Simulation summary

## Ba2TlO3F [P4/nmm]
GGA-PBEsol results
remark: doubtful: the gap is so narrow that the bands may be inverted
average electron effective mass: 0.30 m_e

## MgCdZn2O4 [I-42m]
r²SCAN results
dω/dP of the highest-frequency phonon: 7.8 cm-1/GPa
γi of the highest-frequency mode: 1.85
min. Grüneisen γ (modes ≥ 50 cm-1): -0.9
volumetric elastic modulus: 131 GPa

## Rh2SbTe2 [P6_3/mmc]
r2SCAN+rVV10 results
bulk modulus: 74 GPa

## Ni4Pt3 [R3]
r²SCAN results
Ni 3d PDOS per atom integrated over occupied states: 8.7
occupied Ni 3d band centre relative to EF: -2.15 eV
Pt 5d PDOS per atom integrated over occupied states: 9.0
occupied Pt 5d band centre relative to EF: -3.86 eV

## trigonal BaSi2 [P-3m1]
r²SCAN results
average QTAIM atomic volume of Ba: 27.5 Å^3
average QTAIM atomic volume of Si: 24.5 Å^3

## Y2AlGaW2O12 [P-3]
r²SCAN results
frequency of the lowest Γ-point optical mode (negative values denote imaginary frequencies): 122.8 cm^-1
average ε∞: 4.424
n∞ (orientational average): 2.103
extraordinary minus ordinary refractive index: -0.062

## Sr2Sn [Pnma], Sn 3d5/2
HSE results
binding energy EB (E_VBM = 0): 481.16 eV

## AgTe2S [Cm]
GGA-PBEsol results
DOS near EF (about ±0.2 eV): 0.389 states/eV per atom
Fermi-surface average of vF: 5.097 10⁵ m/s
modulus of rigidity (Hill average): 13.42 GPa
Young's modulus E in the Hill approximation: 36.54 GPa
unscreened plasma energy averaged over polarisation directions: 3.592 eV
product of resistivity and electron mean free path, averaged over directions: 22.95 10⁻¹⁶ Ω m²

## Ba6Te3SeS2 [C2/m]
r2SCAN+rVV10 results
average electron effective mass: 0.41 m_e

## SrTa2Nb2O6 [P4/mmm]
r²SCAN results
modulus of the tantalum nuclear quadrupole coupling e²Qq/h: 2097 MHz
highest nuclear quadrupole resonance frequency of tantalum: 449 MHz
EFG tensor eigenvalue Vzz for Nb: -19.1 ×10²¹ V/m²
η of the EFG at Nb: 0.10
modulus of the niobium nuclear quadrupole coupling e²Qq/h: 148 MHz
highest nuclear quadrupole resonance frequency of niobium: 24.6 MHz

## CaLaNi2Al4 [Amm2]
r²SCAN results
computed electronic band gap: 0.00 eV

## hexagonal La2O3, Hf at the La position adjacent to a vacant O site (Hf_La–Va_O)
PBE0 results
charge-state transition level (+3/+2) referenced to the VBM: 4.45 eV
charge-state transition level (+2/+1) referenced to the VBM: 4.57 eV

## MoW3S7Te [P3m1]
HISS results
computed direct gap Eg,dir: 1.254 eV

## BiIn2S4 [Imma]
HSE06+SOC results
Sc (undoped, 300 K): -2 μV/K
Sc (undoped, 600 K): -2 μV/K
Sc (undoped, 900 K): -3 μV/K

## YMgAgZn [F-43m]
r²SCAN results
stiffness matrix element C11: 97.2 GPa
stiffness matrix element C12: 55.0 GPa
stiffness matrix element C44: 39.0 GPa

## Ca4FeN4 (001) [Ibca], terminated by N over 2 Ca
r²SCAN results
out-of-plane displacement of outer nitrogen atoms (positive away from the slab centre): -0.23 angstrom

## Mn2VS4 [C2/m]
SevenNet-l3i5 (machine-learned potential) results
modulus of rigidity (Hill average): 34.37 GPa
Young's modulus E in the Hill approximation: 77.19 GPa
Poisson's ratio (Hill): 0.123
longitudinal sound velocity vl (polycrystalline): 4.476 km s⁻¹
S-wave velocity of the polycrystalline material: 2.935 km s⁻¹
Debye temperature (elastic): 371.0 K

## α-cristobalite GeO2 [P41212]
HSE results
bulk modulus: 19 GPa
experiment: GeO2 (P42/mnm): bulk modulus = 259 GPa (single crystal, ultrasonics)

## CuInSe2 [P-4m2], +3% biaxial strain in (001), no Poisson relaxation
r²SCAN results
strain energy per atom: 16.50 meV/atom
average in-plane normal stress (+ tensile, − compressive): 3.488 GPa

## PbCd2STe2 (11-20) [P3m1], 4.7-Å-thick slab
r²SCAN results
computed electronic band gap: 2.48 eV

## SrAl2SnS6 [C2/c]
r2SCAN+rVV10 results
ΔHf: -1.29 eV atom⁻¹

## Cu5Sn [R32]
r²SCAN results
V/N: 13.1 Å³/atom

## FeOF [I4_1/a]
r2SCAN+U results
average electron effective mass: 6.10 m_e

## IrSbP [P2_1/c], electron carriers
r2SCAN+SOC results
remark: The undoped crystal's own electrons and holes change the coefficient by 10 μV/K or more up to 10¹⁸ per cm³ at 900 K, and the second set's often at heavier doping and lower temperature too. Those values hang on the gap, and on giving electrons and holes the same relaxation time. r2SCAN usually makes a gap too narrow. HSE06 gives these bands a gap of 1.39 eV
S (600 K, doping 1e+18 cm⁻³): -724 μV/K
S (600 K, doping 1e+19 cm⁻³): -526 μV/K
S (600 K, doping 1e+20 cm⁻³): -331 μV/K
S (600 K, doping 1e+21 cm⁻³): -160 μV/K

## Ca2MnTa2O8 [C2/c]
r2SCAN+U results
EFG tensor eigenvalue Vzz for Ca: 4.23 ×10²¹ V/m²
η of the EFG at Ca: 0.75
modulus of the calcium nuclear quadrupole coupling e²Qq/h: 4.17 MHz
highest nuclear quadrupole resonance frequency of calcium: 0.839 MHz
EFG tensor eigenvalue Vzz for Mn: -4.35 ×10²¹ V/m²
η of the EFG at Mn: 0.28

## CdI2-type ZrTe2, T = 300 K
r2SCAN+rVV10 results
cutoff frequency for 50% of the phonon heat transport: 45 cm^-1
cutoff frequency for 90% of the phonon heat transport: 115 cm^-1

## Hg3AsSe4I [P6_3mc], T = 300 K
r2SCAN+rVV10 results
lattice thermal conductivity along the a axis within a single 100 nm grain: 0.41 W/m·K
lattice contribution to the thermal conductivity along b within one grain of size 100 nm: 0.41 W/m·K
intragrain lattice thermal conductivity along c for a grain size of 100 nm: 0.21 W/m·K

## Cr2SnBi [P-6m2]
r2SCAN+rVV10 results
ΔHf: 0.13 eV atom⁻¹

## HgGaCl4 [P-1]
r2SCAN+rVV10 results
stiffness matrix element C44: 6.9 GPa
stiffness matrix element C55: 7.5 GPa
stiffness matrix element C66: 8.2 GPa
stiffness matrix element C14: -0.7 GPa
stiffness matrix element C15: 1.3 GPa
stiffness matrix element C16: 0.9 GPa

## Na2CuH3 [Cmce]
r²SCAN results
average electron effective mass: 0.77 m_e

## C2H6Hg2O6S2 [C2/c], P = 1.5 GPa
HSE06+D3(BJ) results
average electron effective mass: 0.64 m_e

## NbCo9Al2 [P4/mmm]
GGA-PBEsol results
DOS near EF (about ±0.4 eV): 1.313 states/eV per atom
degree of spin polarisation around EF: -55.33 %
maximum atom-resolved spin moment: 1.446 Bohr magnetons